Simulation summary

formula & symmetry & case & method & remark & result & measured \\
\hline
I-42d CuGaS2(101)/Pnma Ca2SiO4(010) & - & - & r2SCAN+rVV10 & - & interface separation energy 1.40 J/m^2; closest atomic contact across the interface 1.87 Å; dipole potential step across the interface 2.64 eV & - \\
NaCl-type InTe & - & - & optB88-vdW & - & lattice constant a 6.287 Å & a = 6.16 Å (diffraction) \\
Mn2RhAu & Pmmm, #47 & - & DFT (r2SCAN) & - & resistivity–mean free path product along the worst axis 41.3 ×10⁻¹⁶ Ω m² & - \\
Zr5SiSb3 & P63/mcm, #193 & - & DFT (r2SCAN) & - & L* 77; a* value 4; yellowness (b*) 6; C*ab 7 & - \\
TlAuVCl6 & P1 & - & r2SCAN+U+rVV10 & - & avg. Bader charge (Tl) 0.79 e; avg. Bader charge (Au) 0.38 e; avg. Bader charge (V) 1.89 e; avg. Bader charge (Cl) -0.51 e & - \\
SnTaO3 & C2, #5 & - & HSE06 with spin–orbit coupling & - & ni(300 K) 1.3e+18 cm⁻³; ni(600 K) 8.1e+18 cm⁻³; ni(900 K) 2.1e+19 cm⁻³ & - \\
LaF3 & Pmmn, #59 & - & DFT (r2SCAN) & - & elastic tensor component C11 243 GPa; elastic tensor component C12 108 GPa; elastic tensor component C13 85.5 GPa; elastic tensor component C22 166 GPa; elastic tensor component C23 82.9 GPa; elastic tensor component C33 61.1 GPa & - \\
rhombohedral BiI3 & R-3 & on the r2SCAN+rVV10 structure & QSGW & - & calculated direct band gap 3.93 eV & smallest direct gap 1.96 eV (single crystal, spectroscopic ellipsometry) \\
marcasite-type RuAs2 & - & - & DFT (r2SCAN) & - & elastic tensor component C44 78.5 GPa; elastic tensor component C55 148 GPa; elastic tensor component C66 149 GPa & - \\
TiMn2 & P63/mmc & - & DFT (r2SCAN) & - & EFG Vzz (Ti) -1.01 ×10²¹ V/m²; asymmetry parameter η of the Ti EFG tensor 0.72; magnitude of e²qQ/h at the Ti site 6.03 MHz; frequency of the uppermost Ti NQR line 1.22 MHz & - \\
AuGaBrI3 & P1, #1 & - & DFT-LDA & doubtful: it includes the strain energy of another functional's geometry & enthalpy of formation -0.65 eV per atom & - \\
Sr3Ir2In3 & Cmcm, #63 & - & DFT (r2SCAN) & - & unscreened plasma frequency 2.76 eV; root-mean-square Fermi velocity 3.43 ×10⁵ m/s; electrical resistivity times electron MFP 25.6 ×10⁻¹⁶ Ω m²; smallest intraband plasma frequency 1.42 eV; plasma frequency along the direction where it is highest 3.37 eV; best-axis ρλ 15.4 ×10⁻¹⁶ Ω m² & - \\